Computed values

BaSrSiO4 (P212121); PBEsol ΔSCF, scaled to measurement; lowest Ce³⁺ 4f–5d absorption energy: 3.48 eV; photon energy of Ce(III) 5d-4f luminescence: 3.19 eV
orthorhombic LaLuO3; PBEsol ΔSCF, scaled to measurement; lowest Ce³⁺ 4f–5d absorption energy: 3.90 eV; photon energy of Ce(III) 5d-4f luminescence: 3.49 eV